Calculated properties

monoclinic LiPbSbS₃ (P2₁/m); r2SCAN; average volume per atom 23.9 Å3/atom
monoclinic AgAl (P2₁/m); r2SCAN; average volume per atom 16.8 Å3/atom [lab value: AgAl (R-3m): volume = 17.18 Å³/atom (diffraction)]
tetragonal Mg₁₂RhIn₃ (P4/mmm); r2SCAN; average volume per atom 20.9 Å3/atom
B2 TiRu (Pm-3m); LDA; average volume per atom 13.8 Å3/atom [lab value: volume = 14.42 Å³/atom (diffraction)]
monoclinic Ta₄InGa (C2/m), +2% (001) biaxial strain; r2SCAN; average volume per atom 18.3 Å3/atom
orthorhombic Sr₃ZnO₄ (Cmmm); LDA; average volume per atom 14.8 Å3/atom
cubic YPd₄Ag (F-43m); WC; average volume per atom 17.2 Å3/atom
trigonal MoSi₃C₄ (P3m1); r2SCAN; average volume per atom 11.0 Å3/atom
tetragonal CaDy₃Ni₆P₆O₂ (P4mm); r2SCAN; average volume per atom 14.3 Å3/atom
cubic KF (Fm-3m); PBEsol; average volume per atom 18.6 Å3/atom [lab value: volume = 19.11 Å³/atom (diffraction)]
rhombohedral Pt (R-3m); EAM (force field); average volume per atom 15.1 Å3/atom [lab value: Pt (Fm-3m): volume = 15.08 Å³/atom (diffraction)]
monoclinic HfWO₅ (Pm), +1% (001) biaxial strain; PET-OMat-S (machine-learned potential); average volume per atom 13.5 Å3/atom
tetragonal Ti₆ReMoNi₄ (I4/mmm); HSE06; average volume per atom 14.0 Å3/atom
orthorhombic ReRh₂ (Cmcm); mBEEF; average volume per atom 13.5 Å3/atom
orthorhombic TlHgCl₃ (Pnma); PET-MAD-S 1.6 (machine-learned potential); average volume per atom 28.3 Å3/atom
orthorhombic SrZnIn₄ (Cmcm); r2SCAN; average volume per atom 25.7 Å3/atom
rhombohedral BaPdPt₂In₄ (R-3m); r2SCAN; average volume per atom 23.4 Å3/atom
scheelite-type ZrSiO₄, at 16 gigapascals; CHGNet 0.3.0 (machine-learned potential); average volume per atom 9.5 Å3/atom [lab value: ZrSiO4 (I41/a) at ambient pressure: volume = 10.09 Å³/atom (diffraction)]
monoclinic AuSi₄P₂ (C2/m); PET-OMat-S (machine-learned potential); average volume per atom 18.0 Å3/atom
monoclinic Hf₂Co₂Zn₃ (C2/m); r2SCAN; average volume per atom 15.1 Å3/atom
tetragonal Fe₁₃Co₂Ir (P4/mmm); PBEsol; average volume per atom 11.3 Å3/atom
wurtzite BeSe; r2SCAN; average volume per atom 17.2 Å3/atom
BaCu2Ge (C2/m); HSE06; average volume per atom 22.5 Å3/atom
cubic VW (Pm-3m); r2SCAN; average volume per atom 14.4 Å3/atom
orthorhombic LiHgBr₃ (Cmc2₁); r²SCAN+rVV10; average volume per atom 27.3 Å3/atom
rhombohedral CuAlSe₂ (R3m); r2SCAN; average volume per atom 21.8 Å3/atom [lab value: CuAlSe2 (I-42d): volume = 21.54 Å³/atom (diffraction)]
Zn3InGaN4 (P1); r2SCAN; average volume per atom 13.2 Å3/atom
MnIr2Pt (P4/mmm); r2SCAN; average volume per atom 14.2 Å3/atom
tetragonal SnMn₄Se₂Te₃ (I-4m2); PBEsol; average volume per atom 29.4 Å3/atom
Pd3Hg (I4/mmm); HSE12s; average volume per atom 16.2 Å3/atom
Zr2FeH5 (P4/ncc); r2SCAN; average volume per atom 8.5 Å3/atom
tetragonal Mg₂GdCu (I4/mmm); LDA+U; average volume per atom 19.3 Å3/atom